| formula | space group | system | measured | functional | remark | result |
|---|---|---|---|---|---|---|
| Al | - | - | resistivity 2.6 μΩ cm (293 K) | r2SCAN meta-GGA | - | electron-phonon resistivity at 300 K 2.1 μΩ cm |
| alpha-MoCl3 | - | 2D sheet, thickness 1 layer | - | rev-vdW-DF2 | - | cleaving energy 0.23 J/m² |
| GaB3N2Sb2 | Pmm2, orthorhombic | - | - | rVV10 | - | volume 16.0 A^3/atom |
| HgO | Pnma, orthorhombic | - | formation enthalpy -90.83 kJ/mol (yellow, orthorhombic, 298 K) | DFT (PBE) | - | E_form -0.32 eV/atom |
| Ga2InN3 | I-4m2, tetragonal | - | - | DFT (PBEsol) | - | E_form -0.38 eV/atom |
| VW2Si6 | Fmmm, orthorhombic | (0 0 1) slab, 13.6-Å-thick slab | - | SevenNet-0 (machine-learned potential) | - | E_surf 1.30 J/m² |
| LaPrN2 | P3m1, trigonal | compare: mixture | - | DFT (PBEsol) | 4f levels left out | volume calculated with the PBEsol functional 20.78 A^3/atom; energy of formation ΔE_f (GGA-PBEsol) -1.306 eV/atom |
| tetragonal BaO2 | I4/mmm | - | a = 3.807, c = 6.83 Å, density 5.43 g/cm³ (tetragonal) | DFT (PBEsol) | - | a-axis length 3.773 Å; c 6.752 Å; crystallographic density D_x 5.849 g cm⁻³; mean nearest-neighbor separation 1.864 Å; maximum first-shell Ba–neighbour separation r_max 2.769 Å |
| ZnSe | - | - | thermal conductivity 18 W/(m K) (cubic, single crystal) | PET-MAD-S 1.6 (machine-learned potential) | - | direction-averaged lattice contribution to the thermal conductivity at room temperature 21.91 W/mK; average lattice thermal conductivity of the isotopically pure crystal at room temperature 23.32 W/mK |
| VSiB | Pnma, orthorhombic | - | - | r2SCAN meta-GGA | - | calculated E_gap 0.00 eV |
| UO2(OH)2·H2O | Pnc2, orthorhombic | - | - | r2SCAN+rVV10, averaged at 300 K | - | ⟨m_h*⟩ 4.92 m_e |
| YIrP | P-6m2, hexagonal | - | - | DFT (PBE) | - | crystallographic density D_x 9.09 g cm⁻³; energy above the convex hull of competing phases 52 meV atom⁻¹; E_coh 6.16 eV/atom; density of states at the Fermi level 0.69 per eV per atom |
| Cs2In3 | I4/mmm | - | - | r2SCAN+rVV10 | - | E_form -0.31 eV/atom |
| CsCl-type RuZr | - | - | volume 17.21 Å³/atom (diffraction) | DFT (PBEsol) | - | volume 16.8 A^3/atom |
| BaRu2B2 | I4/mmm, tetragonal | - | - | r2SCAN meta-GGA | - | calculated E_gap 0.00 eV |
| InMoS2 | P-6m2, hexagonal | - | - | r2SCAN+rVV10 | - | spin polarization of the current (negative for minority spin) 0.0 %; root mean square Fermi velocity 7.92 10⁵ m/s; ħω_p (minimum over directions) 3.90 eV; product of bulk resistivity and electron mean free path 14.9 10⁻¹⁶ Ω m²; resistivity × electron MFP, best axis 14.2 10⁻¹⁶ Ω m²; (ρλ)_max (worst axis) 16.6 10⁻¹⁶ Ω m² |
| Na2Sm3Hg2Tl2 | I4/mmm, tetragonal | - | - | r2SCAN meta-GGA | - | volume 28.4 A^3/atom |
| FeSbO3 | Pcca, orthorhombic | - | - | r2SCAN+rVV10 | - | E_form -1.54 eV/atom |
| α-Mg3Sb2 | - | - | bulk modulus 38 GPa (trigonal CaAl2Si2-type, 300 K, equation of state fit to powder XRD) | DFT (PBE) | - | bulk modulus B 43 GPa |
| K2NaLi(SO4)2 | P3, trigonal | - | - | r2SCAN meta-GGA | - | E_form -2.00 eV/atom |
| CsCaN3Cl2 | Pnma, orthorhombic | - | - | a learned potential, harmonic, on a structure that the potential relaxed and DFT didn't | - | lowest Γ-point optical phonon frequency from a machine-learned potential (negative if imaginary) -12 cm-1; ω_max(Γ) (MLIP, no LO-TO splitting) 2179 cm-1; minimum phonon frequency over cell-doubling q-points with a machine-learned interatomic potential (negative values denote imaginary frequencies) 12 cm-1; maximum phonon frequency (machine-learning potential) 2205 cm-1 |
| 9R-BaRuO3 | - | - | - | r2SCAN meta-GGA | - | largest atom-resolved magnetic moment 0.98 μB |
| α-AgVO3 | C2/c | element: O | - | r2SCAN, with a core hole | - | average O 1s binding energy (core-hole method) 529.09 eV; ΔE_B of O 1s (max − min over sites) 0.32 eV |
| Sr2NH | R-3m, rhombohedral | - | - | r2SCANh | - | calculated lowest direct bandgap 2.72 eV; crystallographic density D_x 4.00 g cm⁻³; energy above the convex hull of competing phases -33 meV atom⁻¹ |
| CuIr | P4/mmm, tetragonal | - | - | PET-OMAD-S (machine-learned potential) | - | volume 12.9 A^3/atom |
| B3N2P | I-4m2, tetragonal | - | - | DFT (PBEsol) | - | Debye temperature from elastic constants 1452 K |
| LuNiSi2 | Cmcm, orthorhombic | - | - | r2SCAN meta-GGA | - | shear elastic modulus 69 GPa; Young's modulus E 177 GPa |
| rock-salt ScSe | Fm-3m | - | - | phonons alone in r2SCAN, at 300 K | - | electron λ_mfp(300 K) 1.7 nm |
| chalcostibite CuSbS2 | Pnma, orthorhombic | - | density 4.95 g/cm³ (chalcostibite) | r2SCAN meta-GGA | - | crystallographic density D_x 4.93 g cm⁻³; E_coh 3.41 eV/atom |
| ScPbS2 | P4/mmm | - | - | DFT-LDA | - | density of states within about 0.4 eV of the Fermi energy 0.499 states/eV per atom; ΔE_mix vs. Fm-3m ScS and Fm-3m PbS 276.9 meV atom⁻¹ |
| CuAu-ordered GaP0.5As0.5 | - | -1% (001) biaxial strain | - | DFT (PBEsol) | - | isotropic aggregate V_S 3.158 km s⁻¹; Debye temperature from elastic constants 377.9 K |
| CsCu2Br3 | Cmcm, orthorhombic | - | volume 29.52 Å³/atom (diffraction) | r2SCAN meta-GGA | - | volume 29.4 A^3/atom |